DFT results

intermetallic MnSn₂ (space group I4/mcm); r2SCAN; DOS within ~0.4 eV of E_F 0.613 states/eV per atom; spin polarization near E_F -32.07 %; largest atomic spin magnetic moment 3.810 μ_B; vs expt.: ordered moment = 2.33 μB (for Mn)
Li₁₈ScHf₃Zr₅N₁₇ (space group P1); HSE06; calculated bandgap 1.72 eV
Ag₃AsS₄ (space group I4̄2m); HSE06; calculated bandgap 1.51 eV
GeAsTe (space group Pnna); r2SCAN and r2SCAN+rVV10; optical permittivity ε_opt 10.3; ionic contribution to the dielectric constant 1.90; real part of the refractive index 3.21; birefringence Δn 0.433; reflectance R (hν < E_g) 0.276; α_e 16.0 Å³ per formula unit
BaGe2O5 (space group Cmce); r2SCAN; formation energy from the elements -2.24 eV/atom
NaLiReBr₆ (sodium lithium rhenium bromide) (space group P3̄1c); r2SCAN+rVV10; conduction-band effective mass parallel to the ab plane 5.8 m0; effective mass of electrons along the crystallographic c axis 12 m0
intermetallic PtHg₂ (space group P3̄m1), (0001) surface plane; r2SCAN+rVV10; surface energy 0.52 J m⁻²
KHS₂O₇ (space group P2₁/c); r2SCAN; conduction-band effective mass 0.67 m0
Cr₃PdB₃ (chromium palladium boride) (space group Cmcm); r2SCAN; main component V_zz of the EFG tensor at Pd 6.48 ×10²¹ V/m²; (V_xx − V_yy)/V_zz at the Pd site 0.64; magnitude of the Pd quadrupole coupling constant 103 MHz; highest zero-field quadrupole resonance frequency of the Pd nuclei 29.0 MHz
KAgFe₂Br₈ (potassium silver iron bromide) (space group P3̄); r2SCAN+U+rVV10; electron density-of-states effective mass 13 m0; effective conduction band density of states (300 K) 1.2e+21 cm⁻³; ΔE to next CB (same spin) 0.00 eV; valence-band hole effective mass 4.9 m0; effective hole mass for density of states calculations 5.7 m0; N_v at 300 K 3.4e+20 cm⁻³
YPdAl6 (space group P4/mmm); r2SCAN; main component V_zz of the EFG tensor at Y 4.43 ×10²¹ V/m²; (V_xx − V_yy)/V_zz at the Y site 0.00; main component V_zz of the EFG tensor at Pd 2.31 ×10²¹ V/m²; (V_xx − V_yy)/V_zz at the Pd site 0.00; magnitude of the Pd quadrupole coupling constant 36.9 MHz; highest zero-field quadrupole resonance frequency of the Pd nuclei 11.1 MHz
BeSnP₂ (beryllium tin phosphide) (space group Pna2₁); r2SCAN; cell volume per atom 19.9 Å³/atom
Ba7SnBi2O2 (space group I4/mmm), (001) surface, ending in Ba over Bi; r2SCAN+rVV10; directionally averaged tensile surface stress 0.4 N/m
1T-Ta₂CS₂, (0001) surface plane, S termination above Ta; r2SCAN+rVV10; outward relaxation of surface S atoms relative to the slab center 0.01 Å
CuInS₂ (copper indium sulfide), (010)-cut slab, approximately 8 Å thick, indexed in the ordered unit cell, with Se on the outermost S sites; HISS; calculated bandgap 2.24 eV
Ca₂ZnCdAs₂ (calcium zinc cadmium arsenide) (space group P2/m); MACE-MPA-0 (machine-learned potential); formation energy from the elements -0.71 eV/atom
amorphous Si55Ta25Sc20 oxynitride with 29% N; r2SCAN (remark: a learned potential made the glass); formation energy -2.441 eV/atom
ScAsS₂ (space group P1); PBEsol; hole eff. mass (directional harmonic avg.) 0.793 m0; polycrystalline shear modulus in the Voigt-Reuss-Hill approximation 16.44 GPa; VRH Young's modulus 43.10 GPa; Poisson's ratio ν_H in the Hill approximation 0.311; longitudinal acoustic velocity (polycrystalline average) 4.231 km/s
intermetallic MgNiIn (space group Fddd); r2SCAN; (ρλ)_max (worst transport axis) 31.2 ×10⁻¹⁶ Ω m²
Pt3B (space group P2221); r2SCAN; bare plasma frequency ω_pl 5.61 eV; root-mean-square Fermi velocity 5.99 ×10⁵ m/s; ρ_0 × λ 10.4 ×10⁻¹⁶ Ω m²; minimum plasma energy ħω_p 3.94 eV; largest principal value of ω_p 6.65 eV; resistivity × MFP along the best axis 7.75 ×10⁻¹⁶ Ω m²
Bi₂S₀.₃₁₂Se₂.₆₈₈ (space group Pnma), random solid solution; r2SCAN+rVV10; ΔE_mix 2.8 meV per atom; interaction parameter Ω 0.050 eV per shared site; volumetric mass density 7.56 g/cc; excess volume relative to Vegard's law 0.2 %
scheelite SrWO4 (space group I41/a), Cl on O's site, in the growth that favours it most; r2SCAN with HSE06 band edges; midgap formation energy 1.36 eV
intermetallic La₈IrPd₂ (space group C2/m); r2SCAN; bulk modulus B 30 GPa
D03 Fe₃Ga, (210) surface plane; r2SCAN; surface energy 1.97 J m⁻²
Cu₀.₃₇₅Ag₀.₆₂₅AlSe₂ (space group I4̄2d), random solid solution; HSE06; calculated bandgap 2.20 eV
intermetallic Sr₂Au (space group Cmc2₁); r2SCAN; cell volume per atom 37.5 Å³/atom
InGaSb₂ (indium gallium antimonide) (space group R3̄m); LAK; DOS within ~0.2 eV of E_F 0.607 states/eV per atom; Fermi velocity averaged over the Fermi surface 8.472 10⁵ m/s
Ba₃Yb₂MoO₉ (barium ytterbium molybdenum oxide) (space group P3̄m1); r2SCAN; valence-band hole effective mass within the ab plane 8.0 m0; effective mass of holes in the c direction 19 m0
Hf₄ZrC₅ (hafnium zirconium carbide) (space group I4/mmm); PET-OMat-S (machine-learned potential); bulk modulus B 231 GPa
Y₅C₂Te₃ (space group P6₃/mmc), partner: Mg(0001); r2SCAN+rVV10; DFT (r2SCAN+rVV10) work of adhesion to the magnesium (0001) surface 1.56 J m⁻²
CaYAuTe₂Se (space group Cmcm); r2SCAN+rVV10; effective electron mass in the a direction 0.36 m0; electron effective mass m_e* along the b direction 0.39 m0; effective mass of electrons along the crystallographic c axis 0.66 m0
RhNb₃S₆ (rhodium niobium sulfide) (space group P6₃22); r2SCAN; (ρλ)_max (worst transport axis) 69.9 ×10⁻¹⁶ Ω m²